compound, space group, system, method, volume [Å³/atom], measured
Na₂PdS₂, Cmc2₁, -, DFT (PBEsol), 19.7, -
BH₃HgTe, I-4, -, r2SCAN+rVV10, 17.2, -
Br₆CsInMn₂, C2/c, -, r2SCAN+U+rVV10, 34.6, -
ordered CdSnSb₀.₅P₁.₅, C2, -, r2SCAN+rVV10, 27.2, -
CaGe₄InLa₃Sn, Pm, -, DFT (r2SCAN), 26.1, -
BaIn6Ga2, P4/mmm, -, DFT (r2SCAN), 26.3, -
Mo₅PdV₆, Immm, -, DFT (r2SCAN), 14.2, -
BaSi₀.₇₅Ge₀.₂₅O₃, P2₁2₁2₁, random mixed crystal, DFT (r2SCAN), 16.3, -
Ni₂Si₂Ta, Fmmm, -, WC, 12.7, -
Cr₂Pd₉Sn, P4/mmm, -, DFT (r2SCAN), 15.2, -
EuZnIn, Imm2, +0.8% biaxial strain in the (001) plane, SevenNet-0 (machine-learned potential), 25.7, -
CuSiV, P4/nmm, -, DFT (r2SCAN), 12.5, -
magnesium tetraboride, Pnma, -, DFT (r2SCAN), 8.9, volume 9.04 Å³/atom (diffraction)
CaYZn, Cm, -, HISS+SOC, 29.0, -
La5Al5ThZr4O25, P-1, no spin, DFT (r2SCAN), 11.6, -
indium(II) sulfide, I4/mmm, at 0.5 GPa, DFT (PBEsol), 21.6, InS (Pnnm) at ambient pressure: volume 23.29 Å³/atom (diffraction)
AgCd₃F₁₂Rb₄, Im-3m, -, DFT (r2SCAN), 17.2, -
Al₈Fe₆IrPt, I4/mmm, -, DFT (PBEsol), 12.1, -
Hf₂N₄Ti, C2/m, -, DFT (r2SCAN), 11.1, -
C₂SeZr₄, R-3m, -, DFT (r2SCAN), 17.0, -
ordered SbGaS₀.₅Se₂.₅, Cm, +0.75% uniaxial strain along [001], r2SCAN+D3(BJ), 24.4, -
caesium peroxide, Immm, -, rSCAN, 26.2, volume 26.11 Å³/atom (diffraction)
AlAsSe, P2₁/m, -, DFT-LDA, 25.2, -
O₈Sn₃Ti, Immm, +2% biaxial strain in the (001) plane, DFT (PBEsol), 12.1, -